DFT-HSE06 run on CdMg2N2 in #12, cell parameters taken from Mg2ZnN2 finished: computed E_g^dir = 2.136 eV
evGW0@r2SCAN run on Ga5H9 in #107 finished: computed E_g^dir = 5.088 eV, median optical excitation energy = 8.122 eV
HSE06+D3(BJ) run on MoBr6 in P-31m finished: computed E_g^dir = 0.710 eV
DFT (LDA) run on Zn2HgCdMg2Te6 in #3, (001)-plane biaxial strain: +2.4% (remark: doubtful: the gap is so narrow that the bands may be crossed or inverted) finished: computed E_g^dir = 0.240 eV
TM run on MgGeZnSe3 in P3m1 (remark: doubtful: the cell isn't fully relaxed) finished: computed E_g^dir = 1.110 eV
PBEsol+D3(BJ) run on CH6BF4N3 in #160, P = 6 GPa finished: computed E_g^dir = 5.652 eV [experiment: CH6BF4N3 (R3m) at ambient pressure: optical gap 6.42 eV (UV transmission cut-off edge)]
GW (G₀W₀@HSE06) run on SbN9 in #148, P = 1 GPa finished: computed E_g^dir = 5.070 eV, median optical excitation energy = 8.168 eV
DFT-HSE06 run on Ge6Se2Te3S in #5 finished: computed E_g^dir = 0.414 eV
DFT-HSE06 run on ZnMg2S2Se in #36, (1 0 0) surface, 17.9 Å thick finished: computed E_g^dir = 3.809 eV
r2SCAN+rVV10 run on C13H6Cl2N3O2 in #14 finished: computed E_g^dir = 0.847 eV
evGW0@PBEsol run on In2GaAl3As6 in P31m finished: computed E_g^dir = 1.537 eV
DFT-HSE06 run on Al2GaP3 in #9 finished: computed E_g^dir = 2.651 eV, directionally averaged hole effective mass (harmonic mean) = 0.306 m_e
HISS run on GaIn4As2Sb3 in #160 finished: computed E_g^dir = 0.250 eV
DFT-HSE06 run on ilmenite-type magnesium metagermanate in #148 finished: computed E_g^dir = 6.158 eV, directionally averaged hole effective mass (harmonic mean) = 1.690 m_e [experiment: MgGeO3 (Pbca): optical gap 5.68 eV (polycrystal, 295 K, diffuse reflectance)]
DFT-HSE06 run on CdSn4Se5 in I4/m, +1.5% biaxial strain in the (001) plane, other dimensions held finished: computed E_g^dir = 0.420 eV
DFT-HSE06 run on Cd4RbP2As in #166 finished: computed E_g^dir = 0.531 eV
GW (G₀W₀@HSE06) run on BiZnCsF6 in #149 finished: computed E_g^dir = 8.177 eV
DFT (LDA) run on zinc-blende ZnSe, +2.25% uniaxial deformation along [110] finished: computed E_g^dir = 0.942 eV [experiment: unstrained ZnSe (zincblende, F-43m): band gap 2.7 eV (298 K)]
HSE06+D3 run on antimonselite (antimony selenide), (010)-plane biaxial strain: -1% finished: computed E_g^dir = 1.408 eV, average of the two in-plane principal stresses (tension taken as positive) = -0.392 GPa [experiment: unstrained Sb2Se3 (orthorhombic, Pnma): smallest direct gap 1.17 eV (298 K)]
DFT-HSE06 run on Cd3HgS4 in #160 finished: computed E_g^dir = 1.480 eV
DFT-HSE06 run on Al4Cd4CaSrN8 in #1 finished: computed E_g^dir = 1.764 eV
DFT-HSE06 run on NaBiHf2O6 in Imm2, +2% uniaxial strain along [001] finished: computed E_g^dir = 4.773 eV, elastic strain energy = 2.508 meV per atom, uniaxial tensile stress (negative in compression) = 3.089 GPa
DFT-HSE06 run on Rb2TiWN4 in I-4, +2% biaxial strain in the (001) plane, other dimensions held finished: computed E_g^dir = 2.696 eV, directionally averaged hole effective mass (harmonic mean) = 0.655 m_e, elastic strain energy = 5.633 meV per atom, average of the two in-plane principal stresses (tension taken as positive) = 2.289 GPa
QSGW run on Al3InAsSb3 in #8, P = 2 GPa finished: computed E_g^dir = 1.498 eV
DD-r2SCANH run on GaAl2P2Sb in I-4m2, +3% biaxial strain in the (001) plane, other dimensions held finished: computed E_g^dir = 1.781 eV
r2SCANh+SOC run on Pb2SeS in #12 finished: computed E_g^dir = 0.451 eV [experiment: PbS0.5Se0.5 (alloy, Fm-3m): band gap 0.33 eV (300 K)]
HSE06+D3 run on C5H4O3 in #14, P = 4 GPa finished: computed E_g^dir = 4.439 eV, directionally averaged hole effective mass (harmonic mean) = 3.627 m_e
DD-PBE0 run on KAgF2 in P63/mmc, +3% biaxial strain in the (11-20) plane finished: computed E_g^dir = 6.310 eV
GW (G₀W₀@HSE06) run on SrAg2GeS2Se2 in P1, -3% biaxial strain in the (010) plane, other dimensions held finished: computed E_g^dir = 1.292 eV
r2SCAN+D3(BJ) run on Tl2Ga2S3Se in R3m finished: computed E_g^dir = 0.428 eV
DFT (LDA) run on Al3BP3N in #25 finished: computed E_g^dir = 0.440 eV
MGGAC run on LaScSe3 in #11 finished: computed E_g^dir = 1.398 eV